## HoPaN2Se (space group I4mm)
r2SCAN results
main component Vzz of the EFG tensor at Pa: 51.9 ×10²¹ V/m²
EFG asymmetry parameter η at the Pa site: 0.00
main component Vzz of the EFG tensor at N: 1.19 ×10²¹ V/m²
EFG asymmetry parameter η at the N site: 0.61
N quadrupolar coupling magnitude: 0.587 MHz
highest zero-field quadrupole resonance frequency of the N nuclei: 0.530 MHz

## hafnon (HfSiO₄), P–N defect pair (P_Si–N_O)
HSE06 results
remark: N_O–P_Si(-4) has rearranged away from the named sites; some electrons of N_O–P_Si(-4) may be the host's own
(−2/−4) charge transition level above the VBM: 6.88 eV
(−2/−4) charge transition level below the CBM: 0.36 eV

## tetragonal Cu₂CaSb₂ (space group I4/mmm)
r2SCAN results
Cu 3d orbital occupancy per atom: 9.8
occupied Cu 3d band center relative to the Fermi level: -3.46 eV
Sb 5s orbital occupancy per atom: 1.7
occupied Sb 5s band center relative to the Fermi level: -10.10 eV
Sb 5p orbital occupancy per atom: 4.2
occupied Sb 5p band center relative to the Fermi level: -3.63 eV

## orthorhombic Sn₂Mg₂Y (space group Cmcm)
r2SCAN results
main component Vzz of the EFG tensor at Y: 0.80 ×10²¹ V/m²
EFG asymmetry parameter η at the Y site: 0.05

## triclinic V₂CuO₆ (space group P1̄), +1% uniaxial strain along [001]
WC results
magnetic moment: 0.1 Bohr magnetons per atom

## tetragonal AlIn₅As₆ (space group P4̄m2), on the lattice of In5AlP6
HSE06 results
computed direct band gap: 1.340 eV

## tetragonal Ag₄NiLa₅ (space group P4/mmm)
r2SCAN results
density ρ: 7.42 g cm⁻³

## tetragonal ZnNi₁₂V₃ (space group P4/mmm)
r2SCAN results
mean atomic volume: 11 Å³/atom

## cubic CoGe₂ (space group Fm3̄m), on the lattice of CoSi2
WC results
magnetic moment: 0.0 Bohr magnetons per atom

## trigonal Rb₂CsBr₃ (space group P3̄m1)
r²SCAN+rVV10 results
Rb quadrupolar coupling magnitude: 1.85 MHz
highest zero-field quadrupole resonance frequency of the Rb nuclei: 0.926 MHz

## monoclinic Y₆S₅ (space group C2/m)
r2SCAN results
resistivity temperature coefficient α at room temperature: 0.37 % per K
77 K resistivity: 9.2 μΩ-cm
electrical resistivity ρ at room temperature of a 8 nm wire oriented along the most favourable of the three axes: 75 μΩ-cm
current-weighted electron mean free path at room temperature: 5.0 nm
Drude scattering time τ at room temperature: 11 fs
electronic contribution to the thermal conductivity at room temperature (Wiedemann–Franz law): 13 W/m·K

## Cs2SnSb2 (space group Ibam)
r²SCAN+rVV10 shifted to the HSE06 gap results
a-axis refractive index at 589 nm: 2.80
refractive index nb at 589 nm: 2.93
refractive index n in the crystallographic c direction at λ = 589 nm: 3.35

## Ti3WB4 (space group Pm)
r2SCAN results
mean Bader charge on titanium atoms: 1.40 e
mean Bader charge on tungsten atoms: 0.45 e
mean Bader charge on boron atoms: -1.16 e

## alpha′-V₂NaO₅
PBE+U results
mean atomic volume: 13 Å³/atom
measured: volume 12.12 Å³/atom (diffraction)

## rhombohedral RhRbTe₂ (space group R3̄m)
HSE06 results
computed band gap: 1.1 eV

## monoclinic Ni₅Ge (space group C2/m)
PET-OMat-S (machine-learned potential) results
lowest ω_opt(Γ) (< 0 if imaginary): 144.6 cm^-1

## tetragonal Ga₇AgCa₂ (space group P4mm)
r2SCAN results
CIE 1976 lightness: 82
a* coordinate in CIELAB color space: 2
CIELAB yellow-blue coordinate b*: -2
C*ab: 3

## HfTiTe4 (space group P2/m), at 1.5 GPa
PBEsol+DMFT results
maximum long-time d-shell magnetic moment in the paramagnetic phase: 0.129 Bohr magnetons
highest instantaneous on-site magnetic moment of the d electrons: 1.542 Bohr magnetons
quasiparticle mass renormalization: 1.109

## hexagonal Mo₃GaTe₃ (space group P6₃/m)
HSE06 results
computed energy gap including spin-orbit interaction: 0.00 eV

## monoclinic ZnW (space group P2₁/m)
r²SCAN-L results
remark: doubtful: it includes the strain energy of another functional's geometry
formation enthalpy: 0.2 eV per atom

## tetragonal PtIr₄Rh₅ (space group P4/mmm)
r2SCAN results
computed energy gap including spin-orbit interaction: 0.00 eV

## rhombohedral IrSr (space group R3̄m)
r²SCAN+rVV10 results
energy cost of exfoliation per unit area (ΔE_exf): 38.4 meV/Å^2
per-atom exfoliation energy: 154 meV per atom
monolayer DOS at EF: 0.71 per eV per atom
work function W of the 2D sheet: 2.76 eV
M_tot (monolayer): 0.82 μB per formula unit

## Sr3Ca5 (space group Cmmm)
r2SCAN results
mean Bader charge on strontium atoms: 0.79 e
mean Bader charge on calcium atoms: -0.48 e

## tetragonal Sn₂ZnBeAs₄ (space group I4̄)
r2SCAN results
directionally averaged hole effective mass (harmonic mean): 0.128 m0

## tetragonal Ga₂Fe₃ (space group I4/mmm)
r2SCAN results
K0: 137 GPa

## SrCu2O4 (space group I41/a), N on O's site, in equilibrium with the phases into which the crystal would decompose
r²SCAN with HSE06 band edges results
defect formation energy E^f for a mid-gap Fermi level: 3.83 eV

## hexagonal CaKP₃O₉ (space group P6̄c2)
r2SCAN results
ordinary refractive index: 1.515
refractive index nc (E ∥ c): 1.515

## orthorhombic CrCaO₄ (space group Cmcm)
r2SCAN results
Cr–O nearest-neighbor distance: 1.64 angstrom
Ca–O nearest-neighbor distance: 2.35 angstrom

## triclinic YPSe₃S (space group P1̄)
r²SCAN+rVV10 results
ratio of bulk modulus to shear modulus: 1.67
longitudinal sound velocity: 2.94 km/s
vt: 1.70 km/s
average elastic wave velocity vm: 1.89 km/s
Debye temperature: 188 K
minimum phonon thermal conductivity: 0.40 W/m·K

## hexagonal ordered W₀.₂₅Mo₀.₇₅Te₀.₅S₁.₅ (space group P6̄m2), at 600 K
r²SCAN+rVV10 results
median heat-carrier speed in the most thermally conductive direction: 2.6 km/s
median lifetime of the phonons responsible for heat conduction along the easiest heat-flow direction: 18 ps

## orthorhombic MnP (space group Pnma), (210) slab
r2SCAN results
E_vac − EF: 4.8 eV

## orthorhombic HfTaSi (space group Fmmm)
HSE06 results
mean atomic volume: 17 Å³/atom